First-principles data

Within r2SCAN+rVV10, Pd<sub>2</sub>HgSb<sub>2</sub> (P6<sub>3</sub>/mmc) is found to have a shear modulus μ of 21 GPa and a Young's modulus E of 58 GPa.

Within DFT (r2SCAN), NiFeSe<sub>4</sub> (P2<sub>1</sub>/c) is found to have a maximum altermagnetic splitting ΔE<sub>max</sub> of 0.33 eV, a mean altermagnetic spin-splitting energy ⟨ΔE⟩ of 0.046 eV and an energy gain of the most stable altermagnetic configuration over the lowest non-altermagnetic one of 55.5 meV per magnetic atom.

As measured, Cr (Im-3m) at ambient pressure has a volume of 11.99 Å³/atom (diffraction). bcc chromium (at 2 GPa) was studied in MEAM (force field), where its mean atomic volume equals 11.8 Å³ per atom.

Within hybrid DFT (HSE06), Rb<sub>2</sub>CuGaF<sub>6</sub> (Fm-3m) is found to have a theoretical energy gap of 3.01 eV.

KNbSe2 (P63/mmc) was studied in hybrid DFT (HSE06), where its theoretical smallest direct band-gap energy E<sub>g</sub>,dir equals 1.43 eV, its calculated density equals 5.33 g cm⁻³ and its energy relative to competing phases equals 25 meV atom⁻¹.

Within r2SCAN+rVV10, Co<sub>2</sub>Mn<sub>2</sub>O<sub>5</sub>(OH)<sub>3</sub> (Pm) is found to have a formation energy per atom of -1.54 eV per atom.

Within DFT (PBEsol), HfZrNb<sub>2</sub>N<sub>4</sub> (P-6m2) is found to have an electrical resistivity at 300 K of 26.4 μΩ-cm.

The point defect V<sub>Co</sub><sup>×</sup> in TaRuCo<sub>2</sub> (P4/mmm) (32-atom cell, from the pure elements) was studied in PET-OMat-S (machine-learned potential), where its E<sub>form</sub> equals 1.95 eV.